{"compound": "Pd9CuSn2", "space_group": "P4/mmm", "method": "DFT (r2SCAN)", "a [angstrom]": 3.989, "unit cell dimension c [angstrom]": 11.68, "mass per unit volume [g/cm^3]": 11.25, "average nearest-neighbor distance ⟨dNN⟩ [angstrom]": 2.763}
{"compound": "NaH3Se2O6", "space_group": "P21/c", "method": "DFT (r2SCAN)", "a [angstrom]": 5.804, "unit cell dimension b [angstrom]": 4.853, "unit cell dimension c [angstrom]": 11.564, "angle β between lattice vectors a and c [°]": 118.19}
{"compound": "orthorhombic ScIrGa₂", "space_group": "Cmcm, No. 63", "system": "at 4.5 GPa", "method": "DFT (r2SCAN)", "a [angstrom]": 4.184, "unit cell dimension b [angstrom]": 9.563, "unit cell dimension c [angstrom]": 6.466, "mass per unit volume [g/cm^3]": 9.669, "average nearest-neighbor distance ⟨dNN⟩ [angstrom]": 2.572, "shortest Ir–neighbor distance in the first coordination shell [angstrom]": 2.518}
{"compound": "Sr4PBiS", "space_group": "I4mm", "method": "hybrid DFT (HSE06)", "a [angstrom]": 5.426, "unit cell dimension c [angstrom]": 16.78, "mass per unit volume [g/cm^3]": 4.185, "average nearest-neighbor distance ⟨dNN⟩ [angstrom]": 2.929, "shortest S–neighbor distance in the first coordination shell [angstrom]": 2.720, "longest S–neighbour distance in the first coordination sphere [angstrom]": 3.108}
{"compound": "triclinic Cd₃Hg₃S₅Se", "space_group": "P1, No. 1", "system": "Hg-site Ga (site 1 of 3), 1 in 9", "method": "DFT (r2SCAN)", "a [angstrom]": 4.207, "unit cell dimension b [angstrom]": 8.405, "unit cell dimension c [angstrom]": 9.349, "⟨dNN⟩ (dopant site, 4-fold coordination) [angstrom]": 2.316, "per-atom volume change ΔV/V0 [%]": -0.504}
{"compound": "orthorhombic LaNi", "space_group": "Cmcm, No. 63", "method": "hybrid DFT (HSE06)", "a [angstrom]": 3.796, "unit cell dimension b [angstrom]": 11.061, "unit cell dimension c [angstrom]": 4.373, "experimental value": "a = 3.907, b = 10.81, c = 4.396 Å (on the paper's own axes)"}
{"compound": "monoclinic Y₂In₄O₉", "space_group": "Cm, No. 8", "method": "DFT (r2SCAN)", "a [angstrom]": 13.88, "unit cell dimension b [angstrom]": 3.367, "unit cell dimension c [angstrom]": 8.423, "mass per unit volume [g/cm^3]": 6.739, "average nearest-neighbor distance ⟨dNN⟩ [angstrom]": 2.155, "β (conventional cell) [°]": 102.1}
{"compound": "monoclinic ordered PbSnSe₀.₇₅Te₁.₂₅", "space_group": "Cm, No. 8", "system": "Pb-site Bi (site 1 of 3), 1 in 8", "method": "DFT (r2SCAN)", "a [angstrom]": 15.44, "unit cell dimension b [angstrom]": 8.923, "unit cell dimension c [angstrom]": 7.785, "⟨dNN⟩ (dopant site, 6-fold coordination) [angstrom]": 3.146, "per-atom volume change ΔV/V0 [%]": -0.428}
{"compound": "A15-type V₃Ge", "method": "r2SCANh", "a [angstrom]": 4.736, "experimental value": "a = 4.783 Å (Cr3Si type)"}
{"compound": "Cs2AsF5", "space_group": "I4mm", "method": "hybrid DFT (HSE06)", "a [angstrom]": 6.717, "unit cell dimension c [angstrom]": 8.406, "mass per unit volume [g/cm^3]": 3.816, "average nearest-neighbor distance ⟨dNN⟩ [angstrom]": 2.208}
{"compound": "monoclinic Mn₂Al₃Si₃O₁₁(OH)₃", "space_group": "P2₁/m, No. 11", "method": "MS2", "a [angstrom]": 8.645, "unit cell dimension b [angstrom]": 5.742, "unit cell dimension c [angstrom]": 9.689, "angle β between lattice vectors a and c [°]": 109.14}
{"compound": "KAsSe2", "space_group": "Cc", "method": "vdW-DF3-opt2", "a [angstrom]": 7.725, "unit cell dimension b [angstrom]": 10.361, "unit cell dimension c [angstrom]": 12.686, "angle β between lattice vectors a and c [°]": 108.90}
{"compound": "monoclinic UCd₂O₅", "space_group": "C2/c, No. 15", "system": "+3% biaxial strain in the (001) plane", "method": "DFT (r2SCAN)", "a [angstrom]": 12.00, "unit cell dimension c [angstrom]": 7.870, "mass per unit volume [g/cm^3]": 7.602, "average nearest-neighbor distance ⟨dNN⟩ [angstrom]": 2.100, "shortest Cd–neighbor distance in the first coordination shell [angstrom]": 2.200, "out-of-plane strain ε⊥ for the (001) orientation [%]": -4.556}
{"compound": "hexagonal MgIn₂P₂", "space_group": "P6₃/mmc, No. 194", "method": "DFT (r2SCAN)", "a [angstrom]": 3.932, "unit cell dimension c [angstrom]": 17.01, "mass per unit volume [g/cm^3]": 4.607, "average nearest-neighbor distance ⟨dNN⟩ [angstrom]": 2.635}
{"compound": "cubic IrSn₂", "space_group": "Fm3̄m, No. 225", "method": "DFT (r2SCAN)", "a [angstrom]": 6.374, "mass per unit volume [g/cm^3]": 11.02, "average nearest-neighbor distance ⟨dNN⟩ [angstrom]": 2.760, "mean bond length at the Sn site for 4-fold coordination [angstrom]": 2.760, "experimental value": "a = 6.34 Å (cF12)"}
{"compound": "orthorhombic Ga₂NSb", "space_group": "Pmc2₁, No. 26", "system": "at 4 GPa", "method": "DFT (r2SCAN)", "a [angstrom]": 3.638, "unit cell dimension b [angstrom]": 6.515, "unit cell dimension c [angstrom]": 6.065, "mass per unit volume [g/cm^3]": 6.358, "average nearest-neighbor distance ⟨dNN⟩ [angstrom]": 2.135, "shortest N–neighbor distance in the first coordination shell [angstrom]": 1.958}
{"compound": "hexagonal Nb₄AlSiC₂", "space_group": "P6̄m2, No. 187", "system": "Si-site As, 1 in 4", "method": "DFT (r2SCAN)", "a [angstrom]": 3.186, "unit cell dimension c [angstrom]": 13.02, "⟨dNN⟩ (dopant site, 6-fold coordination) [angstrom]": 2.648, "per-atom volume change ΔV/V0 [%]": 0.529}
{"compound": "trigonal La₂STeH₂", "space_group": "P3̄m1, No. 164", "system": "+2% uniaxial strain along [1-100]", "method": "hybrid DFT (HSE06)", "a [angstrom]": 4.190, "unit cell dimension c [angstrom]": 8.133, "mass per unit volume [g/cm^3]": 5.972, "average nearest-neighbor distance ⟨dNN⟩ [angstrom]": 2.638, "shortest S–neighbor distance in the first coordination shell [angstrom]": 3.015, "longest S–neighbour distance in the first coordination sphere [angstrom]": 3.071}
{"compound": "hexagonal TaB₂", "method": "DFT (r2SCAN)", "a [angstrom]": 3.090, "unit cell dimension c [angstrom]": 3.316, "experimental value": "a = 3.078 Å (hexagonal)"}
{"compound": "orthorhombic KTlCdSnTe₄", "space_group": "I222, No. 23", "method": "hybrid DFT (HSE06)", "a [angstrom]": 7.349, "unit cell dimension b [angstrom]": 8.633, "unit cell dimension c [angstrom]": 8.706, "mass per unit volume [g/cm^3]": 5.923, "average nearest-neighbor distance ⟨dNN⟩ [angstrom]": 3.003, "minimum interatomic distance [angstrom]": 2.770}
{"compound": "orthorhombic Cr₃CN", "space_group": "Cmcm, No. 63", "system": "N-site O, 1 in 6", "method": "DFT (r2SCAN)", "a [angstrom]": 2.731, "unit cell dimension b [angstrom]": 9.208, "unit cell dimension c [angstrom]": 6.990, "⟨dNN⟩ (dopant site, 6-fold coordination) [angstrom]": 2.068, "per-atom volume change ΔV/V0 [%]": 0.779}
{"compound": "RhCu", "space_group": "P3m1", "system": "at 2 GPa", "method": "DFT (PBEsol)", "a [angstrom]": 2.626, "unit cell dimension c [angstrom]": 8.405, "mass per unit volume [g/cm^3]": 11.02, "average nearest-neighbor distance ⟨dNN⟩ [angstrom]": 2.555, "average distance from the Rh site to its 12 nearest neighbors [angstrom]": 2.627}